[r2SCAN] BaCa4Sr15 (space group P4/mmm, No. 123): 5p-projected electron count per Ba site in the occupied bands = 6.0, occupied Ba 5p band center relative to the Fermi level = -14.72 eV
[r2SCAN+U] TlFeO3 (space group Pnma): mean Bader charge on thallium atoms = 1.62 e, mean Bader charge on iron atoms = 1.93 e, mean Bader charge on oxygen atoms = -1.18 e
[r2SCAN] Ca3IrO6 (space group P2_1/c, No. 14): vib. free energy (50 K) = 62 meV per atom, vib. free energy (100 K) = 60 meV per atom, vib. free energy (200 K) = 51 meV per atom, vib. free energy (298 K) = 33 meV per atom, vib. free energy (600 K) = -57 meV per atom, vib. free energy (1000 K) = -232 meV per atom
[r2SCAN] Ba6MgPd (space group Amm2, No. 38): plasma frequency ωp = 1.17 eV, RMS Fermi velocity = 2.29 ×10⁵ m/s, interconnect figure of merit ρλ = 86.1 ×10⁻¹⁶ Ω m², ωp,min = 0.99 eV, maximum Drude plasma frequency = 1.38 eV, resistivity scaling figure of merit ρλ for the best axis = 64.8 ×10⁻¹⁶ Ω m²
[PET-OMat-S (machine-learned potential)] Al5CuMn4 (space group P4/mmm, No. 123): GH = 77.97 GPa, E_Hill = 196.6 GPa, elastic modulus C11 = 275.5 GPa, elastic modulus C12 = 53.89 GPa, elastic modulus C13 = 106.6 GPa, elastic modulus C33 = 163.2 GPa
[r2SCAN+rVV10] Ba4HIN2 (space group R-3m, No. 166): electron DOS mass mde = 1.7 m0, Nc at 300 K = 5.6e+19 cm^-3, splitting between the lowest and second-lowest conduction bands = 0.16 eV, mh = 1.9 m0, hole DOS mass mdh = 5.0 m0, VB effective density of states at 300 K = 2.8e+20 cm^-3
[r2SCAN] B4BiGa3O12 (space group R32, No. 155), for T = 600 K: phonon frequency below which 50% of the heat is carried = 75 1/cm, phonon frequency below which 90% of the heat is carried = 257 1/cm
[r2SCAN] Gd2W2O9 (space group P-1), 155Gd Mössbauer spectrum: average isomer shift relative to the SmPd3 source = 0.64 mm/s
[r2SCAN with HSE06 band edges] Y3CuSiS7 (space group P63), Ho on Y's site, in the growth that favours it most: ΔHf (EF = E_VBM + Eg/2) = 0.07 eV
[r2SCAN+U] Bi2CoGaO6 (space group Cm, No. 8): stiffness coefficient c11 = 160 GPa, stiffness coefficient c12 = 103 GPa, stiffness coefficient c13 = 53.8 GPa, stiffness coefficient c22 = 189 GPa, stiffness coefficient c23 = 58.8 GPa, stiffness coefficient c33 = 111 GPa
[r2SCAN] MgS (space group P6_3mc, No. 186), for T = 300 K: κph = 29 W/(m·K), monoisotopic lattice thermal conductivity = 31 W/(m·K), lattice thermal conductivity at a grain size of 100 nm = 16 W/(m·K), lattice thermal diffusivity = 18 mm²/s, isochoric volumetric heat capacity = 1.60 MJ/(m³ K), mode-heat-capacity-weighted average anharmonic linewidth as a percentage of frequency = 0.64
[r2SCAN+rVV10] Cu2Te (space group Fm-3m): formation energy per atom = 0.11 eV per atom [measured: Cu2Te (phase not stated): formation enthalpy -10 kcal/mol, or -0.145 eV/atom (298 K)]
[r2SCAN] Ca2GaGe2 (space group P4/mbm, No. 127): formation energy per atom = -0.57 eV per atom
[strained cells' levels (r2SCAN, without spin-orbit coupling)] CuNa3Te2 (space group Pnma, No. 62): hole deformation potential Ξh = 2.6 eV
[r2SCAN shifted to the HSE06 gap] La2Fe2O5S2 (space group C2/m): b-axis refractive index at 589 nm = 2.24, principal refractive index at 589 nm (18° from a) = 2.29, principal refractive index at 589 nm (axis inclined 13° to c) = 2.53
[PBEsol] L12 FePd3, at 2.5 GPa: net spin moment = 1.08 μB per atom [measured: FePd3 (Pm-3m) at ambient pressure: net moment 1.1 μB/atom (reduced to 0 K, by magnetic induction measurements)]
[rVV10+U+SOC] Cd2CuO8P2 (space group P-1, No. 2): net spin moment = 0.08 μB per atom
[r2SCAN+rVV10] MoN (10-10) grown on orthorhombic SrZrO3 (010): shortest distance across the interface = 2.19 Å
[HSE06+BSE] GaNbO6Sr2 (space group I4/m, No. 87): ground-state direct-exciton binding energy = 1.050 eV, refractive index n at 589 nm with electron-hole interaction = 2.134
[r2SCAN+rVV10] Br3Cl2In5 (space group C2/m, No. 12): mean Bader charge on indium atoms = 0.74 e, mean Bader charge on bromine atoms = -0.71 e, mean Bader charge on chlorine atoms = -0.78 e
[PBEsol] Ti2V6Zr (space group C2/m, No. 12), at 15 GPa: maximum first-shell bond length around titanium = 2.978 Å, volume change = -8.297 %
[HSE06] Ba2LaO6Ta (space group C2/m, No. 12), (11-1) surface, top layer O, then 2 Ba, from the bulk band edges: valence band maximum below the vacuum level = 4.72 eV
[r2SCAN with HSE06 band edges] cristobalite-type AsBO4, missing B atom (remark: further charges may be stable): (2+/+) double donor level above the valence band = 0.42 eV, (2+/+) double donor level below the conduction band = 6.44 eV, (+/0) donor level above the valence band = 2.34 eV, (+/0) donor level below the conduction band = 4.52 eV, (0/-) acceptor level above the valence band = 3.19 eV, (0/-) acceptor level below the conduction band = 3.67 eV
[r2SCAN] O2Ti (space group Pnma, No. 62): mh* (∥ c) = 2.2 m0, hole effective mass along [010] = 4.6 m0, m*h,a = 5.9 m0 [measured: O2Ti (anatase, I41/amd): hole mass 0.8 m_e (298 K), hole mass 0.8 m_e]
[r2SCAN] RbK5H6 (space group C2/m): main component Vzz of the EFG tensor at Rb = 0.25 ×10²¹ V/m², asymmetry parameter η of the Rb EFG tensor = 0.91, Rb quadrupolar coupling magnitude = 0.809 MHz, highest Rb NQR frequency = 0.458 MHz
[PBEsol] BaPPd (space group P-6m2, No. 187) (remark: doubtful): DOS near EF (about ±0.4 eV) = 0.702 states/eV per atom
[r2SCAN] Ge4Ni2Y3 (space group C2/m, No. 12): PDOS(EF) of yttrium 4d orbitals per eV per atom of Y = 0.54, PDOS(EF) of nickel 3d orbitals per eV per atom of Ni = 0.60, PDOS(EF) of germanium 4s orbitals per eV per atom of Ge = 0.017, PDOS(EF) of germanium 4p orbitals per eV per atom of Ge = 0.22
[r2SCAN+rVV10 shifted to the HSE06 gap] LiGaHfCl6 (space group P-31c): RI at 589 nm (polarization ⊥ c) = 1.98, refractive index along the c axis at 589 nm = 2.01
[r2SCAN] LaMg3Pd (space group P2_1/m, No. 11): reflectance at a wavelength of 450 nm = 59 %, reflectance at a wavelength of 550 nm = 64 %, reflectance at a wavelength of 633 nm = 68 %, reflectance at a wavelength of 650 nm = 68 %
[r2SCAN+rVV10] PbSe (space group P6_3mc, No. 186): GH = 11.75 GPa, E_Hill = 30.23 GPa, elastic modulus C11 = 53.12 GPa, elastic modulus C12 = 24.26 GPa, elastic modulus C13 = 15.58 GPa [measured: PbSe (Fm-3m): shear modulus 25.3 GPa (300 K, ultrasonic pulse-echo), Young's modulus 65.2 GPa (300 K, ultrasonic pulse-echo)]
[r2SCAN+rVV10] GeMgS3 (space group C2/m, No. 12): mean Bader charge on magnesium atoms = 1.69 e, mean Bader charge on germanium atoms = 1.42 e, mean Bader charge on sulfur atoms = -1.04 e
[MACE-MPA-0 (machine-learned potential)] PtRh3 (space group Pm-3m, No. 221), neutral missing Pt atom, Pt-rich environment, 32 atoms per supercell: formation energy E_f = 1.95 eV